[isotropic Eliashberg theory in r2SCAN] antiperovskite CLa₃Pb: isotropic Migdal–Eliashberg critical temperature = 3.9 K
[isotropic Eliashberg theory in PBEsol] SrAuAl intermetallic (P2₁3): isotropic Migdal–Eliashberg critical temperature = 0.0 K
[isotropic Eliashberg theory in PBEsol] LaIn3Te4 (Pm-3m): isotropic Migdal–Eliashberg critical temperature = 1.7 K
[isotropic Eliashberg theory in PBEsol] ordered Hg₀.₅Cd₀.₅ (P4/mmm): isotropic Migdal–Eliashberg critical temperature = 2.3 K [expt.: Hg0.5Cd0.5 (tetragonal, I4/mmm): superconducting temperature = 1.77 K]
[isotropic Eliashberg theory in PBEsol] Zr3Cd2 (I4/mmm): isotropic Migdal–Eliashberg critical temperature = 0.6 K
[isotropic Eliashberg theory in PBEsol] LiZnGa intermetallic (P-6m2): isotropic Migdal–Eliashberg critical temperature = 0.9 K
[isotropic Eliashberg theory in PBEsol] LiLa₂Mg₃ intermetallic (P6₃/mmc): isotropic Migdal–Eliashberg critical temperature = 4.5 K
[isotropic Eliashberg theory in PBEsol] hafnium monoboride (Cmcm): isotropic Migdal–Eliashberg critical temperature = 0.2 K [expt.: HfB (cubic, Fm-3m): superconducting temperature = 3.1 K]
[isotropic Eliashberg theory in PBEsol] V3Re4Si (R-3m): isotropic Migdal–Eliashberg critical temperature = 1.4 K
[isotropic Eliashberg theory in PBEsol] vanadium technetium silicide (V₆TcSi) (Pm-3): isotropic Migdal–Eliashberg critical temperature = 1.2 K
[isotropic Eliashberg theory in PBEsol] palladium gallium silicide (Pd₂GaSi) (Fm-3m): isotropic Migdal–Eliashberg critical temperature = 4.0 K
[isotropic Eliashberg theory in PBEsol] La₃Al intermetallic (Pm-3m): isotropic Migdal–Eliashberg critical temperature = 10.4 K [expt.: superconducting temperature = 6.06 K (roughly, by heat capacity, on a single crystal)]